Computed values

| Crystal | Symmetry | System | Method | Remark | Result | lab value |
|---|---|---|---|---|---|---|
| HfNi4S4 | I-42m | - | PET-OMat-S (machine-learned potential) | - | volume 17 Å³ per atom | - |
| L10 FePt | P4/mmm | at 600 K | DFT (r2SCAN) | metallic, and in good metals electrons carry most of the heat; by PBEsol, their part is 190 W/(m K) at 300 K; the lattice part leaves out scattering by electrons, so may be too high | lattice thermal conductivity 4.0 W/(m K); isotopically pure lattice thermal conductivity 4.0 W/(m K); lattice thermal conductivity in 100 nm grains 3.2 W/(m K); lattice thermal diffusivity 1.4 mm²/s; isochoric heat capacity 2.94 MJ/(m³ K); heat capacity weighted anharmonic linewidth percent of frequency 6.1 | - |
| orthorhombic Rb2MnBr3Cl | Ama2, No. 40 | - | r2SCAN+U+rVV10 | - | electron density of states mass 0.24 m_e; effective density of conduction states at 300 K 3e+18 per cm³; distance to the next conduction band of its spin 1.30 eV; distance to the conduction bottom of the other spin 0.31 eV; hole mass 7.3 m_e; hole density of states mass 4.0 m_e | - |
| cubic Sr2NiTeO6 | Fm-3m, No. 225 | - | hybrid DFT (HSE06) | - | sizes of the largest moments within atomic spheres (Ni) 1.72 μB | - |
| orthorhombic Y2AuTe | Cmcm, No. 63 | - | r2SCAN+rVV10 | - | mean Bader charge (Y) 1.72 e; mean Bader charge (Au) -1.95 e; mean Bader charge (Te) -1.48 e | - |
| monoclinic FeIrS4 | P2_1/c, No. 14 | - | DFT (r2SCAN) | - | states at the Fermi level per eV per atom of its element (Fe 3d) 1.11; states at the Fermi level per eV per atom of its element (Ir 5d) 0.38; states at the Fermi level per eV per atom of its element (S 3p) 0.34 | - |
| amorphous Si3N4 | - | Yb on Si's site, mean over sites | hybrid DFT (HSE06) | this method missed its lab check in oxides; a learned potential made the glass; often inside a band | vertical level above valence band (charge -1 to -2) 4.53 eV; vertical level below conduction band (charge -1 to -2) -0.32 eV | - |
| monoclinic TlP2 | P2_1/c, No. 14 | - | r2SCAN+SOC | - | valence spin splitting 0.00 meV; valence spin splitting coefficient α 0.00 eV Å; conduction spin splitting 0.00 meV; conduction spin splitting coefficient α 0.00 eV Å | - |
| cubic scandium oxide | Ia-3, No. 206 | vacant scandium site (VSc) | hybrid DFT (HSE06) | - | net spin moment (charge 0) 1 μB; net spin moment (charge -3) 0 μB | - |
| rhombohedral Ti7TaC4 | R3m, No. 160 | neutral nitrogen at an interstitial site (N_i), 24-atom host supercell | r2SCAN+SOC | - | density of states within about 0.4 eV of the Fermi level 0.471 states/eV per atom | - |
| beta-ZrSi | Cmcm | - | DFT (r2SCAN) | - | volume 18 Å³ per atom | volume = 17.49 Å³/atom (diffraction) |
| Sr2AuZn7 | P-4m2 | - | DFT (r2SCAN) | - | volume 20 Å³ per atom | - |
| monoclinic C7H4N4O3Zn | P2_1/c, No. 14 | - | r2SCAN+rVV10 | - | calculated least direct gap 3.75 eV | - |
| orthorhombic Na3Fe2S4 | Pnma, No. 62 | - | DFT (r2SCAN) | - | field gradient Vzz (Fe) 8.77 ×10²¹ V/m²; field gradient's asymmetry (Fe) 0.26 | - |
| trigonal Pd3Cu2Zn | P-3m1, No. 164 | - | DFT (r2SCAN) | - | interband ε2 (0.5 eV) 17; interband ε2 (0.75 eV) 20; interband ε2 (1 eV) 30; interband ε2 (1.25 eV) 32; interband ε2 (1.5 eV) 28; interband ε2 (2 eV) 20 | - |
| (010) monoclinic Hg2ZnSeTe2 surface | Cm, No. 8 | 6.6 Å thick film | MS1 | - | surface ionization energy 5.2 eV | - |